Simulation summary

HSE06 gives TlGaSe2 in I4/mcm a calculated least direct gap of 0.93 eV, a calculated band gap with spin-orbit coupling of 0.72 eV and a calculated least direct gap with spin-orbit coupling of 0.72 eV. Experimentally, TlGaSe2 (C2/c) has a band gap of 1.93 eV (indirect).

HSE06 predicts that cubic perovskite CsCaCl3 in Pm-3m (on the r2SCAN+rVV10 structure) has a calculated least direct gap of 7.07 eV.

HSE06 predicts that Ta2RuO7F in Cmmm, No. 65 has a calculated least direct gap of 1.91 eV.

r2SCAN+rVV10 gives TiAgCsTe3 in P21/m, No. 11 a calculated least direct gap of 0.22 eV and a calculated band gap with spin-orbit coupling of 0.10 eV.

HSE06 gives C7H5ONS in P21, No. 4 a calculated least direct gap of 4.32 eV and a calculated band gap with spin-orbit coupling of 4.08 eV.

GW (G0W0@r2SCAN) predicts that Sn2Mg2As3P in C2, No. 5 has a calculated least direct gap of 1.67 eV, a quasiparticle weight at valence top of 0.76, a quasiparticle weight at conduction bottom of 0.78, a calculated band gap with spin-orbit coupling of 1.62 eV and a calculated least direct gap with spin-orbit coupling of 1.62 eV.

HSE06 gives GaInS3 in P61, No. 169 a calculated least direct gap of 3.20 eV and a calculated band gap with spin-orbit coupling of 3.16 eV. When GaInS3 (P61) is measured, the band gap is 2.73 eV (imaging spectroscopic ellipsometry).

HSE06 gives MgZnBe2Te4 in I-4 a calculated least direct gap of 2.89 eV.

HSE06 predicts that BiSbOSe2 in P4/nmm, No. 129 has a calculated least direct gap of 0.14 eV and a calculated band gap with spin-orbit coupling of 0.00 eV.

r2SCAN predicts that Cu3CrP4O16 in Pm, No. 6 has a calculated least direct gap of 0.21 eV.

HSE06 predicts that V4Zn2O9 in P-1, No. 2 has a calculated least direct gap of 0.70 eV.

HSE06 gives Mo2MgBa3O9 in C2, No. 5 a calculated least direct gap of 1.24 eV.

r2SCAN+rVV10 predicts that InLiI2 in Pnma, No. 62 has a calculated least direct gap of 2.29 eV and a calculated band gap with spin-orbit coupling of 2.13 eV.

HSE06 predicts that InSrNaBr4 in Imma, No. 74 has a calculated least direct gap of 3.82 eV and a calculated band gap with spin-orbit coupling of 3.49 eV.

HLE17 predicts that periclase (magnesia) (at the r2SCAN geometry) has a calculated least direct gap of 5.79 eV. Experiment gives MgO (Fm-3m) a band gap of 7.8 eV (direct).

r2SCAN+U gives Ti3VSb2P6O24 in R3, No. 146 a calculated least direct gap of 0.35 eV and a calculated band gap with spin-orbit coupling of 0.32 eV.